Calculated properties

Q: What does SevenNet-0 (machine-learned potential) give for PdTe2 (P-3m1) (+1.6% biaxial strain in the (0001) plane)?
A: The energy relative to the unstrained cell is 2.178 meV/atom and the mean in-plane stress, positive in tension is 0.887 GPa.

Task: estimate the PBE result for calcite-type MgCO3.
Answer: hole mass (harmonic mean over directions) 3.334 m_e

Q: What does r2SCAN give for SrPt5 (P6/mmm)?
A: The volume is 18.8 Å³ per atom.
Experiment gives it a volume of 18.35 Å³/atom (diffraction).

Q: What does r²SCAN+rVV10 give for O7 P2 Ru1 (P21)?
A: The density is 3.65 g/cm³ and the cohesive energy is 5.32 eV/atom.

Q: What does r²SCAN+U give for Ca1 Ga2 O4 (Fd-3m)?
A: The bulk modulus is 166 GPa.

Q: What does r²SCAN+rVV10 give for Br3 Ce4 O4 (I4/mmm)?
A: The density is 6.27 g/cm³ and the cohesive energy is 6.16 eV/atom.

Task: estimate the r2SCAN result for Ir1 Mn1 Rh1 Si1 (F-43m).
Answer: largest atomic moment 3.78 μB, magnetisation 1.10 T, size of the spin polarisation at Fermi level 100 % and lead of parallel spins over the best other order 172.3 meV per magnetic atom

Q: What does PET-MAD, in a cluster expansion on structures that the potential relaxed and DFT didn't give for RbSrAu2Sb2 (P-3m1) (pair: Rb Sr)?
A: The disordering temperature by a learned potential's cluster expansion is 1940 K, the temperature of full disorder by a learned potential's cluster expansion is 2010 K, the share of antisites at 1000 K by a learned potential's cluster expansion is 0.5 % and the ordering energy by a learned potential's cluster expansion is 40 meV per atom.